Ru5Ir3 in Pmm2; r²SCAN; elastic tensor component C11: 637 GPa; elastic tensor component C12: 205 GPa; elastic tensor component C13: 206 GPa; elastic tensor component C22: 702 GPa; elastic tensor component C23: 207 GPa; elastic tensor component C33: 630 GPa
RbLaBeSe3 in Cmcm; r²SCAN+rVV10; electron effective mass: 0.76 m_e
TlVHCl6 in P1; r²SCAN+U+rVV10; conduction-band density-of-states effective mass: 7.3 m_e; conduction-band effective DOS at room temperature: 4.9e+20 cm^-3; energy difference from the first conduction band to the next with the same spin: 0.44 eV; energy separation to the opposite-spin conduction band minimum: 0.77 eV; mh*: 3.2 m_e; hole DOS effective mass: 2.5 m_e
tetragonal FeSi2, Cd as a dilute alloying solute; r²SCAN; enthalpy of solution of Cd: 1.69 eV; Cd solution enthalpy at saturation: 1.69 eV; Cd solute misfit volume ΔV: 8.7 Å³
Zn6S5Te in R3; r²SCAN; cell volume per atom: 21 Å^3/atom
L10 NbIr(100)/monoclinic Cu2GeSe3(010) interface; r²SCAN+rVV10 (remark: this method failed a lab check: work of separation); interfacial work of separation: 2.86 J/m2
Al6TeSe2S3 in P3m1, lattice fixed to that of Ga6TeSe2S3; r²SCAN+D3(BJ); optical transition energy (median): 5.678 eV
Bi6Ti3O14Te(1 0 0) in Pnc2; r²SCAN; surface energy per unit area: 0.4 J/m2
TeCl3 in Cm; MS1; calculated smallest valence-to-conduction band gap at the same k-point: 3.042 eV
HfGeSe4 in I4_1/a, +2.4% strain applied along the [100] axis; r²SCAN+D3(BJ); electronic density of states near the Fermi level (within about 0.4 eV): 0.249 states/eV per atom
C22H23ClN2O3 in P1; r²SCAN + spin-orbit coupling; valence-band spin splitting Δv: 0.00 meV; conduction-electron spin splitting: 0.00 meV
SrSn3 in I4/mmm; r²SCAN; mass per unit volume: 6.26 g/cm³; ΔE vs. competing phases: 47 meV/atom; cohesion energy: 3.30 eV per atom; DOS at EF: 0.41 per eV per atom
BaNiSi2 in R-3m; r²SCAN; bare plasma frequency ωpl: 4.10 eV; rms band velocity at the Fermi level: 5.66 ×10⁵ m/s; ρ0 × λ: 18.2 ×10⁻¹⁶ Ω m²; lowest free-carrier plasma energy: 2.81 eV; plasma frequency along the direction where it is highest: 4.61 eV; ρλ product along the best axis: 15.0 ×10⁻¹⁶ Ω m²
MnGe in P213, +1% biaxial strain in the (111) plane; GGA-PBEsol; calculated energy band gap: 0.0 eV [measured: unstrained MnGe (P213): band gap 0 eV (a metal, no gap)]
Mg2FeF6 in P4_2/mnm; r²SCAN+U; root-mean-square displacement of Mg along one axis at 0 K: 0.050 angstrom; root-mean-square displacement of Fe along one axis at 0 K: 0.042 angstrom; root-mean-square displacement of F along one axis at 0 K: 0.061 angstrom
Ti3SiO8 in Cm; GFN1-xTB (tight binding); calculated widest band gap in the vicinity of the Fermi level: 1.984 eV; calculated energy gap between occupied and unoccupied states: 1.984 eV
Na2Gd2Ti3O10 in I4/mmm, (001) surface, ending in Na over O; r²SCAN; site-projected magnetic moment of the outermost Gd atoms: 6.91 μB
CePaO4 in I4_1/amd; r²SCAN; absolute local spin moment on Ce including SOC: 0.76 μB; total spin magnetic moment with spin-orbit coupling: 0.95 μB per formula unit
melt-quenched amorphous SiO2–Y2O3–La2O3 (69.3 mol% SiO2, 19.6 mol% Y2O3, 11.1 mol% La2O3); r²SCAN+rVV10 (remark: a learned potential made the glass); electronic dielectric constant: 3.06; static permittivity εs: 11.6
VW3N4 in Imm2; SevenNet-l3i5 (machine-learned potential); B0: 289 GPa
YIrP in I4_1md; r²SCAN; shortest Ir–P bond length: 2.33 angstrom; shortest Y–P bond length: 3.01 angstrom
Ag2GeO4 in Fddd; r²SCAN shifted to the HSE06 gap; calculated absorption onset relative to the band gap: 0.00 eV; direct absorption edge (α = 10 μm⁻¹): 1.94 eV; direct optical absorption coefficient α at λ = 589 nm: 94 per μm; ideal solar cell efficiency for a 0.5 μm thick absorber with direct absorption only: 31.1 %
orthorhombic LaAsTe(101)/chalcopyrite CuAlTe2(001) interface; r²SCAN+rVV10; interfacial work of separation: 0.40 J/m2; smallest cross-interface atomic separation: 2.59 angstrom; interface dipole potential: -1.06 eV
WCo3(1 0 0) in I4/mmm, 5.3 Å thick film; GGA-PBEsol; net spin moment: 0.5 μB/atom
zinc-blende SiGe in F-43m, (Sn_Ge–V_Ge) defect complex, long-range-ordered alloy; r²SCAN (remark: Sn_Ge–v_Ge(0) can rearrange into a lower defect; Sn_Ge(0) can rearrange into a lower defect; v_Ge(0) can rearrange into a lower defect); binding energy of the complex (energy cost of separating the pair) for Sn_Ge^0 + V_Ge^0 → (Sn_Ge-V_Ge)^0: 0.40 eV
LiAu3TiTe4 in P-43m; r²SCAN+rVV10; formation energy from the elements: -0.4 eV per atom
SrAg3O4 in Pm-3n; HSE; calculated energy band gap: 0.0 eV
Rb2AgNbS4 in Fddd, Rb on Ag's site; r²SCAN+rVV10 with HSE06 band edges; E(+1/0) - E_VBM: 0.39 eV; E_CBM - E(+1/0): 2.74 eV
Ga2Po5 in I4/m; r²SCAN shifted to the HSE06 gap + spin-orbit coupling; refractive index in the long-wavelength limit: 4.61; high-frequency relative permittivity: 21.3; 589 nm refractive index: 3.50; optical anisotropy Δn in the long-wavelength limit: 0.935; birefringence at a wavelength of 589 nm: 0.707; direct absorption edge (α = 1 μm⁻¹): 0.70 eV
double perovskite Ba2MgMoO6, 600 K; r²SCAN; ω at 50% κph accumulation (100 nm grains): 82 cm-1; ω at 90% κph accumulation (100 nm grains): 321 cm-1
BaZn2S3 in Pbcn; r²SCAN; calculated energy band gap: 2.9 eV
ZrTiSe2Te2, nanosheet; r²SCAN; electronic density of states near the Fermi level (within about 0.4 eV): 0.304 states/eV per atom